Calculated properties

formula & space group & system & functional & remark & result & experiment \\
\hline
AgSc$_{3}$N & I4/mcm & - & r²SCAN & - & field gradient Vzz (Ag) -1.27 ×10²¹ V/m²; field gradient's asymmetry (Ag) 0.00; field gradient Vzz (N) 0.09 ×10²¹ V/m²; field gradient's asymmetry (N) 0.00; quadrupole coupling size (N) 0.046 MHz; highest NQR line (N) 0.034 MHz & - \\
Mn$_7$Ni$_4$Al$_5$ & P$\bar{4}$3m & - & r2SCAN, quasi-harmonic to first order & - & mean linear thermal expansion at 300 K by r2SCAN 15.0 10⁻⁶/K; mean linear thermal expansion from 300 to 1000 K by r2SCAN 15.8 10⁻⁶/K; mean Grüneisen parameter at 300 K by r2SCAN 1.77; thermal pressure coefficient at 300 K by r2SCAN 5.23 MPa/K & - \\
AgScSnS$_4$ & Imma & at T = 300 K & r²SCAN & - & cubic forces at classical thermal displacements percent of harmonic 20; four phonon percent of heat carrying phonons scattering 10; tunnelling percent of conductivity 11 & - \\
HoNiSb2 & P4/nmm & - & r²SCAN & - & absorption of a small sphere in water (400 to 700 nm) 18 μm²/μm³; absorption of a small sphere in water (700 to 1350 nm) 6.1 μm²/μm³ & - \\
Zr$_2$Mo$_3$Ir & R$\bar{3}$m & [11$\bar{2}$0], [1$\bar{1}$00] shear strain component = +4.5% & PBEsol & without LO-TO splitting & highest zone-center phonon 309 cm-1 & - \\
ordered CdSe$_{0.2}$Te$_{0.8}$ & I$\bar{4}$m2 & (100) surface, t$_{film}$ = 4.5 Å & HSE03 & - & theoretical band gap 2.36 eV & bulk CdSe0.2Te0.8 (alloy, F-43m): band gap 1.43 eV (photoluminescence) \\
C20H13ClO3 & P-1 & - & HSE06 & - & theoretical least direct gap 4.06 eV; theoretical band gap with spin-orbit coupling 4.03 eV & - \\
pyrophanite (MnTiO3) & R-3 & - & r2SCAN+U & - & bulk modulus 176 GPa & bulk modulus 170 GPa \\
half-Heusler NbCoSb & F$\bar{4}$3m & - & r²SCAN & - & log moment slope with log volume 0.73; hydrostatic bulk modulus 166 GPa & - \\
NbPt$_2$Be & P4/mmm & - & r²SCAN & - & field gradient's asymmetry (Nb) 0.00; field gradient Vzz (Be) -0.01 ×10²¹ V/m² & - \\
LaAgAu$_4$Ga$_2$ & R$\bar{3}$m & - & r²SCAN & - & field gradient Vzz (Ga) 5.10 ×10²¹ V/m²; field gradient's asymmetry (Ga) 0.00; quadrupole coupling size (Ga) 21.1 MHz; highest NQR line (Ga) 10.5 MHz & - \\
SrIn$_7$Sn$_4$ & P$\bar{1}$ & - & r²SCAN & - & resistivity times mean free path along worst axis 28.7 ×10⁻¹⁶ Ω m² & - \\
Sm$_3$ONSe$_2$ & C2/m & - & r²SCAN & - & volume 22.2 Å³/atom & - \\
KLuFeO$_3$ & Cmcm & - & r2SCAN+U & - & distance to the next valence band of its spin 0.00 eV & - \\
UTl$_{2}$Li$_{2}$S$_{4}$ & C2/m & - & r²SCAN & - & effective density of valence states at 300 K 8.7e+19 per cm³; distance to the next valence band of its spin 0.44 eV; distance to the valence top of the other spin 1.29 eV & - \\
La$_2$CuP$_2$O & C2/m & at T = 600 K & r²SCAN & - & lattice thermal conductivity within one 100 nm grain (a) 1.3 W/(m K); lattice thermal conductivity within one 100 nm grain (b) 2.9 W/(m K); lattice thermal conductivity within one 100 nm grain (c) 1.4 W/(m K) & - \\
TiTaSi & P4/nmm & - & PBEsol+DMFT & - & largest lasting moment of a d shell in the paramagnet 0.215 μB; largest instantaneous moment of a d shell 1.648 μB; mass enhancement of the quasiparticles 1.183 & - \\
zinc-blende ZnO & - & - & PBEsol+D3(BJ) & - & volume 11.6 Å³/atom & ZnO (P63mc): volume 11.80 Å³/atom (diffraction) \\
Ca$_2$HgNBi & P4/mmm & - & rVV10 & - & volume 23.1 Å³/atom & - \\
Li2RbAsS4 & I-42m & - & r²SCAN & - & volume 23.6 Å³/atom & - \\
Ca$_3$YCuSi$_7$ & P$\bar{6}$m2 & spin-orbit: if heavy & r2SCAN with the coupling to phonons & - & Sommerfeld coefficient γ in r2SCAN, with any correction for spin-orbit coupling 18.48 mJ/(mol K²) & - \\
SrGa$_2$Te$_4$ & Cccm & - & r2SCAN+rVV10 shifted to the HSE06 gap & - & refractive index at 589 nm (along a) 3.59; refractive index at 589 nm (along b) 3.18; refractive index at 589 nm (along c) 3.20 & - \\
ordered RbSe$_{0.5}$S$_{1.5}$ & C2/c & - & HSE06 & - & theoretical band gap 1.74 eV & - \\
SnHg$_2$STe$_2$ & Imm2 & - & r²SCAN & - & density of states within about 0.2 eV of the Fermi level 0.287 states/eV per atom & - \\